Simulation summary

- La2MnPt3As4 in No. 115, spin-restricted: r2SCAN meta-GGA lattice constant a 4.349 Å, lattice constant c 10.11 Å, density 10.58 g/cm³, mean distance to the nearest neighbour 2.673 Å
- Sr3Ga2O6 in No. 139: r2SCAN meta-GGA formation energy -2.6 eV per atom
- TlAsS2 in No. 2, freestanding sheet, N = 2 layers: r²SCAN+rVV10 mean distance to the nearest neighbour 2.432 Å, height between the outermost atoms 9.048 Å, mean spacing of the layers 5.696 Å
- RhPt2Sn in No. 123: DFT-LDA density of states within about 0.2 eV of the Fermi level 0.615 states/eV per atom, mean Fermi velocity 3.154 10⁵ m/s
- RuNO2F6 in No. 65, under an applied pressure of 6 GPa: HSE06+D3(BJ) (remark: without LO-TO splitting) highest zone-center phonon 2543 cm⁻¹
- InMo3Te3 in No. 176: r²SCAN+rVV10 (remark: metallic, and in good metals electrons carry most of the heat) bulk over shear modulus 1.67, longitudinal sound speed 3.22 km/s, transverse sound speed 1.86 km/s, mean sound speed 2.06 km/s, Debye temperature 209 K, minimum lattice thermal conductivity 0.45 W/(m K)
- La7CoPt4 in No. 8: r2SCAN meta-GGA elastic constant (C11) 83.5 GPa, elastic constant (C12) 49.3 GPa, elastic constant (C13) 38.6 GPa, elastic constant (C22) 88.6 GPa, elastic constant (C23) 39.8 GPa, elastic constant (C33) 72.3 GPa
- Ge4SbAs7 in No. 26: r²SCAN+rVV10 with the gap of HSE06, with independent particles film's extinction coefficient k at 365 nm 2.40, film's refractive index n at 365 nm 4.14
- Sc3RhIr2Sn3 in No. 189: r2SCAN meta-GGA unscreened plasma energy of free electrons 3.56 eV, least unscreened plasma energy over polarisations 2.87 eV, lowest plasmon 1.32 eV, width of clear window above plasmon 0.00 eV, sunlight absorbed by an opaque piece 51 %, daylight through a 10 nm film 22 %
- Ba2In2O5 in No. 46, Ba_{In} defect, at (0.25, 0.56, 0.03) on the 4b Wyckoff position: r²SCAN with HSE06 band edges (remark: further charges may be stable) transition level above valence band (0/-1) 0.92 eV, transition level below conduction band (0/-1) 1.27 eV
- Ti2Cu3 in No. 139, (001) biaxial strain, ε = -0.5%: HISS (remark: doubtful: the cells may be in different spin or electronic states, so their differences needn't come from the stated change) density of states within about 0.2 eV of the Fermi level 0.376 states/eV per atom, spin polarisation near the Fermi level -6.73 %, largest spin moment on one atom 0.710 μB
- Na2PbGeTe3Se in Cm: r²SCAN+rVV10 formation energy -0.6 eV per atom
- Cu6Au in No. 166: r2SCAN meta-GGA plasma frequency 8.08 eV, rms Fermi velocity 10.3 ×10⁵ m/s, resistivity times mean free path 8.07 ×10⁻¹⁶ Ω m², lowest plasma frequency 7.89 eV, highest plasma frequency 8.18 eV, resistivity times mean free path along best axis 7.92 ×10⁻¹⁶ Ω m²
- LiSr2TcO6 in P21/c: r2SCAN meta-GGA formation energy -2.4 eV per atom
- YMn3(BO3)4 in No. 146, temp. 600 K: r²SCAN+U median free path (heat carriers) 8.4 nm, median speed (heat carriers) 3.4 km/s, median lifetime (heat carriers) 2.3 ps
- Rb2AcPuTe4 in P2/m: r²SCAN+rVV10 magnetic moment 0.0 μB per atom
- Ti2CS MAX phase: vdW-DF-cx isotropic shear modulus 143 GPa, isotropic Young's modulus 344 GPa, isotropic Poisson's ratio 0.203, elastic constant C11 352 GPa, elastic constant C12 104 GPa, elastic constant C13 114 GPa; vs observed: shear modulus = 128 GPa (hexagonal MAX phase, polycrystal, 298 K, sound velocities), Young's modulus = 316 GPa (polycrystal), Poisson's ratio = 0.16 (ultrasonic pulse-echo sound velocities)
- TaRu(101)/ScAl3(100) interface: r²SCAN+rVV10 work of separation 3.71 J/m², shortest distance across 2.48 Å, contact potential 0.23 eV
- chalcopyrite-type LiPN2: HSE06+D3 calculated least direct gap 5.97 eV, density 3.07 g/cm³, energy above competing phases -227 meV/atom
- SrZn3(CO3)4 in No. 155: r2SCAN meta-GGA hole mass (in the ab plane) 2.7 m_e, hole mass (along c) 7.7 m_e
- Mg2Rh4Zn3 in No. 12: r2SCAN meta-GGA width of hyperbolic range 0.00 eV, mean interband ε2 from 800 to 2500 nm 45
- MgPtAl3 in P21/m: r2SCAN meta-GGA states at the Fermi level per eV per atom of its element (Pt 5d) 0.18, states at the Fermi level per eV per atom of its element (Al 3p) 0.37
- BaLa2S4 in No. 122, temp. 600 K: r²SCAN+rVV10 lattice thermal conductivity (a) 1.1 W/(m K), lattice thermal conductivity (b) 1.1 W/(m K), lattice thermal conductivity (c) 1.1 W/(m K)
- Sr2LaCu9 in No. 166: r2SCAN meta-GGA field gradient Vzz (Sr) -2.16 ×10²¹ V/m², field gradient's asymmetry (Sr) 0.00, quadrupole coupling size (Sr) 15.9 MHz, highest NQR line (Sr) 2.66 MHz, field gradient Vzz (La) 14.7 ×10²¹ V/m², field gradient's asymmetry (La) 0.00
- ScAlO3 in No. 161: r2SCAN meta-GGA formation energy -3.5 eV per atom
- In2Ga3As3Sb2 in No. 160, at the lattice parameters of In2Ga3P3Sb2: DFT (PBEsol) calculated band gap 0.0 eV
- TlAlO2 in No. 227: r2SCAN meta-GGA mean electronic permittivity 4.87
- In6P2As3Sb in Pmm2: mTASK hole mass (harmonic mean over directions) 0.118 m_e
- Sr4SbPO in I4mm: r²SCAN+rVV10 (remark: without LO-TO splitting) highest zone-center phonon 342 cm⁻¹
- Rb2PaI2Br4 in I4/mmm: r²SCAN+rVV10 electron effective mass 48.00 electron masses
- Zr3CoAu in No. 12: r2SCAN meta-GGA reflectance (450 nm) 53 %, reflectance (550 nm) 60 %, reflectance (633 nm) 61 %, reflectance (650 nm) 62 %
- t-ZrO2, substitutional vanadium on the Zr site: HSE06 hybrid DFT zero phonon line (electron capture at charge 0) 3.00 eV, relaxation energy (electron capture at charge 0) 1.41 eV, mean phonon energy (electron capture at charge 0) 71 meV, lower bound on the Huang Rhys factor (electron capture at charge 0) 19.8, classical barrier to nonradiative capture (electron capture at charge 0) 0.45 eV, emission peak if radiative (electron capture at charge 0) 1.60 eV